Compound & Symmetry & Case & Functional & Volume [A^3/atom] & experiment \\
\hline
beta-Sn & I4$_{1}$/amd, No. 141 & -1.2% biaxial strain in the (100) plane & r²SCAN+D3(BJ)-ATM & 26.8 & unstrained Sn (I41/amd): volume 27.05 Å³/atom (diffraction) \\
Al$_{0.492}$Pt$_{0.508}$ & Fm$\bar{3}$m, No. 225 & chemically disordered alloy & DFT (r2SCAN) & 15.0 & - \\
Ruddlesden-Popper SnSr$_{2}$O$_{4}$ & I4/mmm, No. 139 & at 6 GPa & hybrid DFT (HSE06) & 14.2 & - \\
CrRh2 & P63/mmc & +1% biaxial strain in the (11-20) plane & DFT (PBEsol) & 13.0 & - \\
Al$_{6}$GaBN$_{8}$ & F$\bar{4}$3m, No. 216 & at 1.5 GPa & DFT (r2SCAN) & 9.9 & - \\
Rb$_2$CaPbBi$_2$ & Ibam, orthorhombic & - & r²SCAN+rVV10 & 41.7 & - \\
Ga$_{5}$P$_{2}$As$_{3}$ & Cm, No. 8 & at 6 GPa & DFT (r2SCAN) & 20.3 & - \\
Al$_{7}$PdSr$_{2}$ & P$\bar{4}$m2, No. 115 & - & DFT (r2SCAN) & 21.5 & - \\
RhYGe$_{2}$ & Immm, No. 71 & - & DFT (r2SCAN) & 18.8 & - \\
Hg$_{3}$MgSeTe$_{2}$S & Pm, No. 6 & - & r²SCAN+rVV10 & 30.4 & - \\
SrClBr & R$\bar{3}$m, No. 166 & +1% biaxial strain in the (11-20) plane & DFT (PBEsol) & 30.3 & - \\
CuLiNaPS$_{4}$ & I$\bar{4}$, No. 82 & - & CHGNet 0.3.0 (machine-learned potential) & 20.3 & - \\
MoVF$_{6}$ & C2/m, No. 12 & - & DFT (r2SCAN) & 14.1 & - \\
URa$_{4}$N$_{4}$ & C2/m, No. 12 & - & r²SCAN+rVV10 & 27.9 & - \\
Ag$_{2}$GeSSe$_{2}$ & Cmc2$_{1}$, No. 36 & +1.2% biaxial strain in the (001) plane & DFT (r2SCAN) & 24.7 & - \\
GaAlCu$_{2}$O$_{4}$ & P$\bar{6}$m2, No. 187 & 2 + 2 superlattice & MACE-MPA-0 (machine-learned potential) & 10.9 & - \\